First-principles data

cubic potassium iodide in Fm-3m by r2SCAN+rVV10 -> average volume per atom 43.0 Å^3/atom [experiment: volume = 43.78 Å³/atom (diffraction)]